Calculated properties

With DFT-r2SCAN, we obtain for Cr3Fe (space group Cmcm, no. 63) (biaxial ε∥ = -2.4%, (001) plane) (remark: doubtful: the cells may be in different spin or electronic states, so their differences needn't come from the stated change) a density of states within about 0.2 eV of the Fermi level of 0.838 states/eV per atom. Calculations on BiNa2S4Sc (space group P2/m, no. 10) with DFT-r2SCAN yield a quadrupole coupling size (Sc) of 3.82 MHz and a highest NQR line (Sc) of 0.806 MHz. With r2SCAN+rVV10, we obtain for amorphous Al50Sr32Ti18 oxide (remark: a learned potential made the glass) a harmonic heat capacity (100 K) of 0.244 J/(g K), a harmonic heat capacity (150 K) of 0.364 J/(g K), a harmonic heat capacity (200 K) of 0.460 J/(g K), a harmonic heat capacity (250 K) of 0.535 J/(g K), a harmonic heat capacity (300 K) of 0.593 J/(g K) and a harmonic heat capacity (400 K) of 0.672 J/(g K). With DFT-r2SCAN, we obtain for Cu3Pd4Si (space group I4/mmm, no. 139) an interband ε2 (0.5 eV) of 65, an interband ε2 (0.75 eV) of 42, an interband ε2 (1 eV) of 29, an interband ε2 (1.25 eV) of 22, an interband ε2 (1.5 eV) of 23 and an interband ε2 (2 eV) of 16. With DFT-r2SCAN, we obtain for Bi2O6S (space group C2/c, no. 15) an energy above hull of 0.0 meV/atom, a cohesive energy of 4.21 eV/atom, a density of 7.68 g/cm³ and a formation energy with spin-orbit coupling of -1.366 eV/atom. Calculations on As2CdSr2 (space group Cmc21, no. 36) with DFT-r2SCAN yield a volume of 29.0 Å³ per atom. As measured, it has a volume of 28.52 Å³/atom (150 K, diffraction). With DFT-r2SCAN, we obtain for CGeTaV (space group P-6m2, no. 187) an electrons per atom (filled shells, Ge 4p) of 2.8, a band centre from the Fermi level (filled shells, Ge 4p) of -3.69 eV, an electrons per atom (filled shells, C 2p) of 3.3 and a band centre from the Fermi level (filled shells, C 2p) of -4.93 eV. With DFT-HSE06, we obtain for a (001)-cut slab of Pd4PtRh (≈13-Å-thick layer with the outermost Pd substituted by Cu, indices in the ordered crystal's lattice basis) (remark: doubtful) a work function of 4.71 eV. Calculations on the β-Al0.75In0.25GaO3/β-AlGaO3 interface on β-Ga2O3(010) with a dielectric-dependent hybrid + spin-orbit coupling yield an electron barrier from the first layer into the second of 0.549 eV, a calculated first layer's gap of 5.541 eV and a calculated second layer's gap of 6.116 eV. Calculations on BaRh2Sn2 (space group I4/mmm) with DFT-HSE06 yield a formation energy of -0.75 eV per atom. Calculations on Ca3MgO (space group Pm-3m, no. 221) with LDA+SOC yield a density of states within about 0.2 eV of the Fermi level of 0.626 states/eV per atom. With DFT-r2SCAN, we obtain for the In5Th3(1 1 1) surface (space group Cmcm, no. 63) (outermost layer In, subsurface In and Th) a work function of 3.98 eV. Calculations on In2IrO6 (space group Pnnm, no. 58) with DFT-r2SCAN yield a distance to the next valence band of its spin of 0.00 eV. Calculations on a substitutional F impurity at the Te site (F_{Te}) in CdCsHoTe3 (space group Cmcm, no. 63) (8f lattice site located at 0, 0.38, 0.54) with r2SCAN+rVV10 with HSE06 band edges (remark: further charges may be stable) yield an emission width at 300 K (hole capture at charge -1) of 0.46 eV. Calculations on Ge3Ni2Si (space group Aem2, no. 39) with MACE-MPA-0 (machine-learned potential) yield a bulk modulus of 117 GPa. Calculations on Ag3KS4Ti (space group P-43m, no. 215) with r2SCAN + spin-orbit coupling yield a valence split off energy of 0.075 eV, a valence spin splitting of 0.00 meV and a conduction spin splitting of 0.00 meV. Calculations on CdZn4Te5 (space group P3m1) (at 300 K) with r2SCAN+rVV10 yield a lattice thermal conductivity of 5.8 W/(m K), an isotopically pure lattice thermal conductivity of 6.0 W/(m K), a lattice thermal conductivity in 100 nm grains of 3.1 W/(m K), a lattice thermal diffusivity of 4.3 mm²/s, an isochoric heat capacity of 1.36 MJ/(m³ K) and a heat capacity weighted anharmonic linewidth percent of frequency of 1.4. With r2SCAN+U, we obtain for clinopyroxene CrGe2NaO6 an electron density of states mass of 2.2 m_e, an effective density of conduction states at 300 K of 8e+19 per cm³, a distance to the next conduction band of its spin of 0.00 eV, a distance to the conduction bottom of the other spin of 0.50 eV, a hole mass of 7.0 m_e and a hole density of states mass of 5.5 m_e. With DFT-r2SCAN, we obtain for K3NdSi2O7 (space group P63/mcm) (remark: has imaginary modes; without LO-TO splitting) a highest zone-center phonon of 1052 cm⁻¹. Calculations on C3H3NO2S2 (space group P21/c, no. 14) with r2SCAN+rVV10 yield an electrons per atom (filled shells, C 2p) of 2.7, a band centre from the valence band top (filled shells, C 2p) of -5.18 eV, an electrons per atom (filled shells, H 1s) of 0.6, a band centre from the valence band top (filled shells, H 1s) of -6.36 eV, an electrons per atom (filled shells, O 2p) of 4.4 and a band centre from the valence band top (filled shells, O 2p) of -3.41 eV. With DFT-r2SCAN, we obtain for L12 TaIr3 (space group Pm-3m) a bulk modulus of 351 GPa. Calculations on GaHf3Sb2Ti3 (space group P-62m, no. 189) with DFT-r2SCAN yield a volume of 19.4 Å³ per atom. With DFT-HSE06, we obtain for strontium orthoplumbate (space group Pbam, no. 55) a calculated least direct gap of 2.83 eV. In the lab, it shows an optical gap of 1.75 eV (roughly, at room temperature, by diffuse reflectance, on a powder). With r2SCAN+rVV10, we obtain for Ge2TeSe (space group Pmc21) (at 300 K) a frequency below which heat is carried in 100 nm grains (50%) of 62 cm-1 and a frequency below which heat is carried in 100 nm grains (90%) of 121 cm-1. With DFT-r2SCAN, we obtain for PS5Zr4 (space group C2/m, no. 12) (remark: metallic, and in good metals electrons carry most of the heat) a bulk over shear modulus of 1.63, a longitudinal sound speed of 5.65 km/s, a transverse sound speed of 3.28 km/s, a mean sound speed of 3.64 km/s, a Debye temperature of 392 K and a minimum lattice thermal conductivity of 0.89 W/(m K). With r2SCAN with HSE06 band edges, we obtain for a missing O atom (v_{O}) in strontium tellurate (space group Pbcn, no. 60) (on the 8d position, fractional coordinates 0.21, 0.33, 0.13) (remark: further charges may be stable) an emission width at 300 K (electron capture at charge +1) of 0.73 eV. With r2SCAN+rVV10 with HSE06 band edges, we obtain for Fe on La's site in LaBi3Se6 (space group P21/m) an emission width at 300 K (electron capture at charge 0) of 0.28 eV. With DFT-r2SCAN, we obtain for L10 CoPt (space group P4/mmm, no. 123) a width of the hyperbolic range of photon energy of 0.00 eV, a chroma C* of 1, a lightness L* of 84, a redness a* of -1, a yellowness b* of 0.0 and a least plasma energy over polarisations of 6.36 eV. With DD-r2SCANH, we obtain for C12H14N4O6Hg (space group P-1, no. 2) a calculated smallest direct gap of 5.564 eV. With HSE06+D3, we obtain for a two-dimensional structure of BiInS (space group C2/m, no. 12) (3L) a calculated smallest direct gap of 1.426 eV. Calculations on AlGa2Ti2 (space group Cmc21, no. 36) with DFT-r2SCAN yield an absorption of a small sphere in water (400 to 700 nm) of 15 μm²/μm³ and an absorption of a small sphere in water (700 to 1350 nm) of 5.1 μm²/μm³. Calculations on PbSe2 (space group I4/mcm) (+0.75% uniaxial strain along [100]) with LAK yield a calculated smallest direct gap of 0.860 eV.